## cubic MnBe in Pm-3m
r²SCAN results
density ρ: 5.24 g cm⁻³
energy relative to competing phases: 39 meV atom⁻¹
cohesion energy: 3.65 eV atom⁻¹
D(E_F): 0.31 per eV per atom

## 3R β-copper(I) thiocyanate in R3m
r2SCAN+D4 results
ε(0): 5.4

## cubic ZrCu4In in F-43m
r²SCAN results
formation energy from the elements: -0.16 eV atom⁻¹

## TiCoCu2 in P4mm
EAM (force field) results
remark: doubtful: it relaxed to a cell whose proportions differ from the given one's by over 8%
mean atomic volume: 13.2 A^3/atom

## AgInTe2 in I-42d
r2SCAN+rVV10 results
electron effective mass: 0.08 mₑ

## K2HgSnSe4 in I-42m
r2SCAN+rVV10, with polar phonons by Feynman's polaron results
large-polaron mass m_pol (holes): 1.544 mₑ

## NiAs-type chromium monotelluride
BLYP results
density of states within about 0.4 eV of the Fermi energy: 0.465 states/eV per atom
spin polarisation near the Fermi level: 91.40 %
largest single-site spin moment (m_max): 4.118 μB
measured: ordered moment 2.45 μB (NiAs type, for Cr)

## orthorhombic Ag2SnTe3 in Imm2
r²SCAN results
formation energy from the elements: -0.16 eV atom⁻¹

## orthorhombic CaZnSi2 in Cmcm
r²SCAN results
calculated band gap: 0.00 eV

## tetragonal SrCu2GeS4 in I-42m
r²SCAN results
total magnetic moment per atom: 0.00 μB per atom

## tetragonal LaScNb2O8 in I-4
PBE0 results
calculated band gap: 5.75 eV

## orthorhombic InHS2 in Pmn21
r²SCAN results
mean atomic volume: 18.4 A^3/atom

## CaF2-type PtGa2
GGA-PBEsol results
density of states within about 0.2 eV of the Fermi energy: 0.378 states/eV per atom
⟨v_F⟩: 10.62 10⁵ m/s
orientationally averaged unscreened plasma frequency: 8.244 eV
bulk resistivity × MFP, directional mean: 8.107 10⁻¹⁶ Ω m²

## alumotantite (aluminum tantalate), temperature: 300
r²SCAN results
largest principal value of the r2SCAN BTE lattice thermal conductivity tensor at 300 K: 13.91 W/(m·K)
isotopically pure average lattice thermal conductivity at 300 K (r2SCAN, BTE): 11.12 W/(m·K)
four-phonon contribution to the total scattering rate of heat-carrying phonons at 300 K (BTE, r2SCAN): 4 %
phonon mean free path at which the normalized cumulative κ_L reaches 0.5 (BTE with r2SCAN, T = 300 K): 44.1 nm
κ_lat along the a axis at 300 K from the phonon Boltzmann equation in r2SCAN: 13.91 W/(m·K)
r2SCAN lattice thermal conductivity κ_L in the b direction at 300 K from the phonon Boltzmann equation: 6.80 W/(m·K)
measured: AlTaO4 (C2/m): thermal conductivity 3.9 W/(m K) (polycrystal, 94.5% dense, 298 K, laser flash with DSC heat capacity)

## tetragonal Ir5Zn2GeB2 in P4/mbm
PBEsol, quasi-harmonic to first order results
orientationally averaged linear TEC α at T = 300 K (GGA-PBEsol): 9.2 ppm/°C
average α_L (PBEsol, 300–1000 K): 9.8 ppm/°C
thermodynamic Gruneisen parameter γ_th from PBEsol at T = 300 K: 2.45
PBEsol temperature derivative of pressure at constant volume at 300 K: 7.19 MPa/K

## tetragonal Ti3Pt2Pb2(001) surface in I4/mmm
r2SCAN+rVV10 results
E_surf: 0.37 J/m2